Simulation summary

Crystal & Symmetry & System & Method & Volume [Å³ per atom] & observed \\
\hline
NpTlNaCl$_6$ & P-31c & - & r2SCAN+U & 33 & - \\
YCa$_3$S$_4$ & Cmmm & - & r2SCAN meta-GGA & 22 & - \\
ZnPb$_2$O$_2$Cl$_2$ & C2/m & (001) biaxial strain, ε = -1.5% & r2SCAN+rVV10 & 20 & - \\
Al$_4$PAsSb$_2$ & Pmm2 & - & MS1 & 26 & - \\
PtZn4Co4 & Cm & - & DFT (PBEsol) & 12 & - \\
FeBiSe & Pbca & - & r2SCAN meta-GGA & 23 & - \\
NiLiHf & I4mm & - & r2SCAN meta-GGA & 15 & - \\
CdMgO$_2$ & R-3m & (0001) biaxial strain, ε = +1% & DFT (PBEsol) & 11 & - \\
YGe & P6$_3$/mmc & initialized in the wurtzite phase & vdW-DF3-opt1 & 31 & - \\
ZrSiTe4 & Cmc21 & - & r2SCAN+rVV10 & 29 & - \\
D022 vanadium trialuminide & I4/mmm & - & r2SCAN+rVV10 & 14 & - \\
C9H4I2OS2 & P21/c & - & r2SCAN+rVV10 & 16 & - \\
Co$_2$CO$_3$Cl$_2$ & P2$_1$/m & - & r2SCAN+U+rVV10 & 14 & - \\
AgAuCl$_6$ & R-3 & (0001) biaxial strain, ε = -1.5% & r2SCAN+D3(BJ)-ATM & 23 & - \\
CuLuO$_2$ & P6$_3$/mmc & - & r2SCAN meta-GGA & 14 & - \\
Ce$_2$CaK$_3$S$_6$ & C2/m & - & r2SCAN+rVV10 & 27 & - \\
CrCaF$_6$ & R-3 & - & DFT-LDA & 12 & volume = 14.54 Å³/atom (diffraction) \\
Y2Zn4AlGa3 & C222 & - & r2SCAN meta-GGA & 18 & - \\
AlCuTa & P4/nmm & - & r2SCAN meta-GGA & 15 & - \\
Zn$_7$Ag$_2$La$_3$ & R-3m & - & r2SCAN meta-GGA & 20 & - \\
Co2NiPd & P4/nmm & - & DFT (PBEsol) & 12 & - \\
InGa3 & Cmcm & - & r2SCAN meta-GGA & 20 & - \\
POI3 & Pmn21 & +0.5% uniaxial strain along [001] & HSE06+D3 & 41 & - \\
Ni3SnS4 & C2 & - & r2SCAN meta-GGA & 18 & - \\